Computed values

formula & symmetry & system & theory & remark & result & experimental value \\
\hline
NiWTe & P3m1, trigonal & - & r2SCAN+rVV10 & - & elastic stiffness c13 96.00 GPa; elastic stiffness c33 244.8 GPa; elastic stiffness c44 29.34 GPa; Poisson's ratio (Hill) 0.343; longitudinal acoustic velocity (polycrystalline average) 3.864 km/s; isotropic aggregate V$_S$ 1.887 km/s & - \\
K$_3$PaSe$_4$ & Cmmm, orthorhombic & - & r2SCAN+rVV10 & - & distance to the convex hull 34 meV/atom; cohesive energy (E$_{coh}$) 4.13 eV/atom; volumetric mass density 4.38 g/cm3; energy of formation including the spin-orbit interaction -1.586 eV/atom & - \\
wurtzite BeO & P63mc & +4.5% shear strain between [1-100] and [11-20] & DFT-PBEsol & - & min. optical phonon freq. at Γ (imag. as negative) 317.1 1/cm; average electronic part of the relative permittivity 3.128; directionally averaged long-wavelength refractive index 1.769 & unstrained BeO (bromellite (wurtzite type), P63mc): refractive index = 1.719 (at 589 nm); unstrained BeO (wurtzite, P63mc): electronic permittivity = 2.95 \\
AgCu2SnTe4 & I-42m & - & r2SCAN+rVV10 & - & ρλ product along the least favorable axis 28.0 ×10⁻¹⁶ Ω m² & - \\
KYSnS$_4$ & P2$_1$, monoclinic & - & HSEsol & - & ε$_s$ 11 & - \\
ZrMo$_2$SnS$_8$ & P2/m, monoclinic & at p = 4 GPa & r2SCAN+rVV10 & - & atomic volume 19 Å^3/atom & - \\
LiErW$_2$O$_8$ & P2/c, monoclinic & at 300 kelvin & DFT-r2SCAN & - & κ$_L$,a 2.3 W m-1 K-1; κ$_{lat}$ (b axis) 1.2 W m-1 K-1; κ$_{ph}$ ∥ c 1.7 W m-1 K-1 & - \\
Li5WO5 & C2/m & - & r2SCAN+U & - & atomic volume 10 Å^3/atom & - \\
YGa$_4$N$_5$ & R3m, rhombohedral & - & DFT-r2SCAN & - & volumetric mass density 5.97 g/cm3; energy relative to competing phases 152 meV/atom; cohesive energy (E$_{coh}$) 4.70 eV/atom & - \\
Sn2S3 & C2/m & - & HSE06+D3(BJ) & - & atomic volume 22 Å^3/atom & Sn2S3 (Pnma): volume = 23.28 Å³/atom (diffraction) \\
delta-TiN & - & - & r2SCAN+D4 & - & formation enthalpy -2.0 eV/atom & formation enthalpy = -336 kJ/mol, or -1.74 eV/atom (NaCl type, 298 K) \\
Fdd2 Ba3P4(010) on P42/mnm SnO2(100) & - & - & r2SCAN+rVV10 & - & ideal work of separation 1.11 J/m2; minimum distance across the interface d$_{min}$ 2.48 angstrom; interface dipole -2.63 eV & - \\
Ba$_3$PdO$_4$ & Pmmm, orthorhombic & - & DFT-r2SCAN & - & atomic volume 18 Å^3/atom & - \\
YMg$_3$Pd$_2$ & P6/mmm, hexagonal & - & DFT-r2SCAN & - & formation enthalpy -0.5 eV/atom & - \\
WP2 & Cmc21 & (100) surface, 4.7 Å film & GAM & doubtful & DOS near E$_F$ (about ±0.2 eV) 0.640 states/eV per atom & - \\
Pnma PdGe(111) deposited on R$\bar{3}$m Y$_2$C(0001) & - & - & r2SCAN+rVV10 & - & ideal work of separation 2.93 J/m2; minimum distance across the interface d$_{min}$ 2.67 angstrom; V$_{CPD}$ 0.465 eV & - \\
Cs3LuAs2 & Ibam & - & r2SCAN+rVV10 & - & electron effective mass along a 0.34 m₀; m$_e$* along b 0.43 m₀; electron effective mass m$_e$* along the c direction 0.46 m₀ & - \\
CaIrPN & P4/nmm, tetragonal & - & DFT-r2SCAN & - & perceptual lightness L* 58; CIE a* 1; yellowness (b*) 1; C* 2 & - \\
Mg$_2$CrN$_3$ & Cmc2$_1$, orthorhombic & - & DFT-r2SCAN & - & calculated bandgap energy 0.3 eV & - \\
D03 Fe$_3$Si & - & (111) face, top layer Fe, then Fe and Si and, on the other side, top layer Fe, then Si & DFT-r2SCAN & - & surface energy averaged over both terminations 2.38 J/m2; azimuthally averaged mean surface stress (tensile > 0) 0.8 N/m & - \\
Li$_{10}$B$_{14}$O$_{25}$Cl$_2$ & F23, cubic & - & DFT-r2SCAN & - & powder SHG coefficient 0.08 pm/V; maximum second-order NLO coefficient d for co-polarized fundamental and SH waves 0.11 pm/V; refractive index 1.641; Miller's delta 0.016 pm/V & - \\
ScCu$_2$ & I4/mmm, tetragonal & - & DFT-r2SCAN & - & phonon energy at which the cumulative resistivity at 77 K reaches 50% of its total 13 meV & - \\
Ge$_2$Sb$_2$Se$_5$ & P$\bar{3}$m1, trigonal & conduction-band electrons & r2SCAN + SOC & The undoped crystal's own electrons and holes change the coefficient by 10 μV/K or more up to 10²⁰ per cm³ at 300 K, up to 10²⁰ at 600 K and up to 10²¹ at 900 K, and the second set's often at heavier doping and lower temperature too. Those values hang on the overlap, and on giving electrons and holes the same relaxation time. r2SCAN can close a real gap. HSE06 gives these bands no gap & S at carrier concentration 1e+18 cm⁻³ and T = 600 K -19 μV/K; S at carrier concentration 1e+19 cm⁻³ and T = 600 K -23 μV/K; S at carrier concentration 1e+20 cm⁻³ and T = 600 K -53 μV/K; S at carrier concentration 1e+21 cm⁻³ and T = 600 K -60 μV/K & - \\
Ibam SiS$_2$(100)/R$\bar{3}$m Sr$_3$P$_2$O$_8$(0001) heterostructure & - & - & r2SCAN+rVV10 with HSE06 band edges & - & valence band discontinuity ΔE$_v$ (positive if higher in the film) -1.29 eV; conduction band discontinuity ΔE$_c$ (positive if higher in the film) -4.95 eV & - \\
β-Ga2O3 & C2/m & Si on Ga's site next to interstitial O & DFT-HSE06 & shallow levels aren't counted & highest charge state in which the defect is stable 1 e; lowest charge at which the defect is stable -1 e & - \\
Ag$_2$TcO$_2$F$_4$ & C2/m, monoclinic & - & r2SCAN shifted to the HSE06 gap & - & n (λ = 589 nm, E at 37° to c) 2.03; index of refraction for b-polarized light (589 nm) 2.43; RI at 589 nm (vibration direction 45° from a) 4.59 & - \\
Cu$_2$GaAlTe$_4$ & I$\bar{4}$, tetragonal & Ga$_{\mathrm{Cu}}$, Wyckoff position 2a at (0, 0, 0), chemical potentials most favourable to the defect & r2SCAN+rVV10 with HSE06 band edges & further charges may be stable & defect formation energy with E$_F$ halfway between the VBM and CBM 1.51 eV & - \\
Ba$_2$SrSb$_2$ & P$\bar{3}$m1, trigonal & Bi$_{\mathrm{Sb}}$, 1 of 12 replaced & DFT-r2SCAN & - & substitution energy 0.3 eV & - \\
Ac$_2$O$_3$ & P$\bar{3}$m1, trigonal & holes & r2SCAN + SOC & - & S at carrier concentration 1e+18 cm⁻³ and T = 900 K 848 μV/K; S at carrier concentration 1e+19 cm⁻³ and T = 900 K 650 μV/K; S at carrier concentration 1e+20 cm⁻³ and T = 900 K 452 μV/K; S at carrier concentration 1e+21 cm⁻³ and T = 900 K 254 μV/K & - \\
Y$_4$BiTe$_2$Se & P2/m, monoclinic & - & r2SCAN+rVV10 & - & ρλ product along the least favorable axis 31.9 ×10⁻¹⁶ Ω m² & - \\
Mn$_3$PdO$_8$ & R$\bar{3}$m, rhombohedral & - & r2SCAN+U+rVV10 & - & VBM offset between the two spin channels 0.37 eV; width of the fully spin-polarized energy window above the CBM 0.00 eV & - \\
La3NiGa2 & Pnma & - & DFT-r2SCAN & - & atomic volume 27 Å^3/atom & - \\